* half-Heusler NiTiSi: GGA-PBEsol mean atomic volume 14.0 A^3/atom [observed: NiTiSi (Pnma): volume = 13.19 Å³/atom (diffraction)]
* Bi2LaO4Br (P4/mmm): a symmetry test for piezoelectricity unsigned longitudinal piezoelectric modulus d in the c direction 0.0 pC/N, highest piezoelectric coupling k² for thickness-longitudinal vibration 0.0 %, d_33,max 0.0 pC/N, maximum longitudinal piezoelectric stress coefficient 0.00 C/m², largest g_33 over all crystal orientations 0 mV m/N, hydrostatic piezoelectric strain constant 0.0 pC/N
* MgMn2B2 (P4/mbm): r²SCAN density ρ 4.94 g/cc, energy above the lowest-energy combination of other phases 299 meV per atom, E_coh per atom 4.19 eV/atom, N(E_F) 0.26 per eV per atom
* rock-salt CaSe (Fm-3m), -3% biaxial strain parallel to (001), zero out-of-plane strain: AM05 hole eff. mass (directional harmonic avg.) 0.365 mₑ
* PbPdCa (Pnma): GGA-PBE formation enthalpy -0.62 eV/atom
* InGaAlAs3 (P1), neutral Al-on-Ga antisite (site 2 of 2), 24-atom cell, from the pure elements: GGA-PBEsol (remark: doubtful) formation enthalpy -0.27 eV
* GaTmO3 (P6_3cm): r²SCAN (remark: 4f moments left out) total magnetic moment per atom 0.00 μ_B/atom
* ordered Mg0.75Zn0.25O (Pm-3m), -3% biaxial strain parallel to (001), zero out-of-plane strain: PBEsol+D3(BJ) strain-induced change in total energy 23.44 meV per atom, average in-plane stress (tensile positive) -14.81 GPa
* Pt2MgTm (Fm-3m): GGA-PBE formation enthalpy -1.05 eV/atom
* WMnCa2O6 (R3): r²SCAN+U calculated lowest direct bandgap 2.52 eV
* LiSiBO4 (I-4): PET-MAD, quasi-harmonic to first order, on a structure that the potential relaxed and DFT didn't orientationally averaged coefficient of linear thermal expansion α at 300 K from a machine-learned interatomic potential 9.7 10⁻⁶/K, mean linear thermal expansion coefficient from 300 to 1000 K predicted by a machine-learning potential 12.7 10⁻⁶/K, average Grüneisen parameter at 300 K from a machine-learning potential 1.04, thermal pressure coefficient at 300 K from a machine-learning potential 2.62 MPa/K, α_a(300 K) from a machine-learned interatomic potential 15.7 10⁻⁶/K, coefficient of thermal expansion in the b direction at 300 K calculated with a machine learning interatomic potential 15.7 10⁻⁶/K
* Ni4KTe2Se2 (I4/mmm), double counting: fixed, kelvin: 600: PBEsol+DMFT at 600 K with a fixed double counting minimum of the magnetic-ion character at the VBM and at the CBM (DMFT, 0 if gapless or if the gap is set by a wide band) 0.0 %